## Li2Se [Fdd2]
GGA-PBEsol results
V/N: 17.1 Å^3/atom
experiment: Li2Se (Fm-3m): volume = 18.05 Å³/atom (diffraction)

## K4PaU3O12 [Im-3m]
r²SCAN+U results
V/N: 16.1 Å^3/atom

## Ti2W3Ni [P4/mmm]
BEEF-vdW results
V/N: 15.4 Å^3/atom

## PdNi2Ge4 [R-3m], biaxially strained by +1.5% in the (0001) plane
r²SCAN+rVV10 results
V/N: 15.3 Å^3/atom

## cubic Li2S
r²SCAN results
V/N: 15.3 Å^3/atom
experiment: volume = 15.62 Å³/atom (diffraction)

## CsAuPbTe2 [Cmme]
SevenNet-0 (machine-learned potential) results
V/N: 42.0 Å^3/atom

## MoVN2 [P-6]
vdW-DF2 results
V/N: 10.0 Å^3/atom

## K24Ag7RhF48 [P-1]
r²SCAN results
V/N: 16.4 Å^3/atom

## YIrSn3 [I4mm]
r²SCAN results
V/N: 24.6 Å^3/atom

## C10H7Sb3 [P-1]
rVV10 results
V/N: 15.0 Å^3/atom

## VIr2Ga [Fm-3m]
rSCAN results
V/N: 14.0 Å^3/atom

## Mg2SnGeO6 [R3]
SevenNet-l3i5 (machine-learned potential) results
V/N: 10.9 Å^3/atom

## Hg3ZnTe4 [Pm], -2.4% uniaxial strain along [100]
Stillinger-Weber (force field) results
V/N: 32.0 Å^3/atom

## Zr3S4Te2 [P3m1], biaxially strained by -2% in the (0001) plane
rVV10 results
V/N: 25.1 Å^3/atom

## Mg5Cu12Al12 [I-43m]
r²SCAN results
V/N: 14.2 Å^3/atom

## TaNbO2I6 [Cm]
MACE-MPA-0+D3(BJ) (machine-learned potential) results
V/N: 31.1 Å^3/atom